Computed values

crystal; symmetry; system; functional; remark; result; experiment
WCuBa2O6 (101) surface; No. 139; terminated by a half-occupied layer of Cu over BaO2, from the bulk band edges; HSE; -; surface electron affinity 1.91 eV; -
PtPd4Ni4; I4/mmm; neutral Ni vacancy, 27-atom cell; GGA-PBEsol; -; "D(E) averaged from about 0.4 eV below to about 0.4 eV above EF 1.503 states/eV per atom; electron spin polarization in an energy window around EF -45.00 %; total magnetization of the cell 12.77 μB; highest spin moment of any atom 0.835 μB"; -
Co12Yb2P7; No. 174; -; r²SCAN; -; density of states at the Fermi energy including spin-orbit interaction 0.76 per eV per atom; -
RhMgSi2; No. 63; -; r²SCAN; -; "unscreened free-carrier plasma energy ħω_p 4.80 eV; unscreened plasma energy (minimum over polarisation directions) 3.84 eV; energy of the lowest plasmon mode 19.00 eV; solar-weighted absorptance of an optically thick sample 48 %; visible transmittance T_vis at a film thickness of 10 nm 24 %; width of the energy range where the principal components of Re ε differ in sign 0.00 eV"; -
Lu2O5C; No. 63; -; r2SCAN shifted to the HSE06 gap; -; "energy at which direct absorption first reaches 1 per micrometre 6.83 eV; calculated absorption onset energy minus bandgap 0.54 eV; energy at which direct absorption first reaches 10 per micrometre 7.26 eV; α_direct at λ = 589 nm 0.00 per μm; photovoltaic efficiency limit of a 0.5 μm film from direct optical transitions 0.0 %"; -
Y3Zn2Ga; P4/mmm; -; GGA-PBEsol; -; average volume per atom 21.9 Å3/atom; -
WTlOBr4; P-1; -; rMS-RPBEl; -; D(E) averaged from about 0.4 eV below to about 0.4 eV above EF 0.574 states/eV per atom; -
MgNa6S4; No. 186; Mg-site vacancy (V_Mg); r2SCAN with HSE06 band edges; further charges may be stable; "(0/2+) charge transition level above the VBM 0.92 eV; (0/2+) charge transition level below the CBM 2.64 eV; (2−/0) charge transition level above the VBM 1.45 eV; (2−/0) charge transition level below the CBM 2.11 eV"; -
Pd21Ni4Zr7; No. 194; -; r²SCAN; -; magnetic moment 0.00 μB/atom; -
bilayer FePS3; -; -; r2SCAN+rVV10; this method failed a lab check: work of separation; ideal work of separation 0.269 J/m²; -
La4N2Se3; No. 15; Se-site vacancy (V_Se), site 4e at 0 0.4 0.25; r2SCAN+rVV10 with HSE06 band edges; further charges may be stable; "zero-phonon line (ZPL) for hole capture at q = +1 1.61 eV; E_rel (h⁺ capture at q = +1) 0.41 eV; mean energy of the phonons coupled to hole capture by a centre of charge +1 32 meV; lower limit on the Huang–Rhys factor for hole capture by a center of charge +1 12.6; PL band maximum ħω_max for radiative capture of a VBM hole in charge state +1 1.21 eV"; -
TiHfS4; No. 12; at 300 K; r2SCAN+rVV10; -; "50% quantile of the κL-weighted phonon frequency distribution 41 cm⁻¹; 90% quantile of the κL-weighted phonon frequency distribution 128 cm⁻¹"; -
UNpNiOs; F-43m; -; r²SCAN; -; "L* 84; CIE a* 1; b* value 3; chroma C* 3"; -
V2TiCrO6; No. 146; -; r2SCAN+U; -; "convex hull distance ΔE_hull 14 meV per atom; D_calc 4.87 g/cm³"; -
SnCaSr; No. 129; -; r²SCAN; -; "electron density-of-states effective mass 0.61 m₀; conduction-band effective DOS at room temperature 1.2e+19 per cm³; energy of the next conduction band above the lowest one 0.00 eV; valence-band hole effective mass 0.95 m₀; hole DOS mass mdh 2.5 m₀; effective density of states in the valence band at room temperature 9.9e+19 per cm³"; -
La2GeI2; No. 166; valence-band holes; HSE06 with spin–orbit coupling; -; "(S²σ/τ)_max at room temperature 36 ×10¹⁰ W/(m K² s); (S²σ/τ)_max at T = 600 K 58 ×10¹⁰ W/(m K² s); (S²σ/τ)_max at T = 900 K 65 ×10¹⁰ W/(m K² s)"; -
SmRh6Ge4; P-6m2; -; r²SCAN; -; DOS at the Fermi level 0.35 per eV per atom; -
La2PtSi3; P6/mmm; -; r²SCAN; -; "interband contribution to ε2 at 3 eV 13; interband contribution to ε2 at 5 eV 9.4"; -
Mg4Pt; Pbam; -; r²SCAN; -; ΔHf -0.40 eV atom⁻¹; -
SnHPO4; P21/c; -; r2SCAN+rVV10; -; "lattice vibrational free energy at 50 K 113 meV per atom; lattice vibrational free energy at 100 K 111 meV per atom; lattice vibrational free energy at 200 K 101 meV per atom; lattice vibrational free energy at 298 K 86 meV per atom; lattice vibrational free energy at 600 K 8 meV per atom; lattice vibrational free energy at 1000 K -143 meV per atom"; -
BaCdSn2F8; P2/m; -; r2SCAN+rVV10; -; "Sn 5p orbital occupancy per atom 0.9; occupied Sn 5p band center relative to the valence band maximum -3.96 eV; F 2p orbital occupancy per atom 5.7; occupied F 2p band center relative to the valence band maximum -4.12 eV"; -
amorphous In2O3-SiO2-ZnO-Ga2O3 (molar ratio 35.4:40.3:20.8:3.5); -; -; r²SCAN; a learned potential made the glass; static dielectric constant 10.764; -
CoBa3ON2; No. 123; -; r²SCAN; -; ΘCW -28 K; -
Zn2BaAs2; No. 123; -; PET-MAD-S 1.6 (machine-learned potential); doubtful: it relaxed to a cell whose proportions differ from the given one's by over 8%; average volume per atom 22.8 Å3/atom; Zn2BaAs2 (Pnma): volume = 23.19 Å³/atom (diffraction)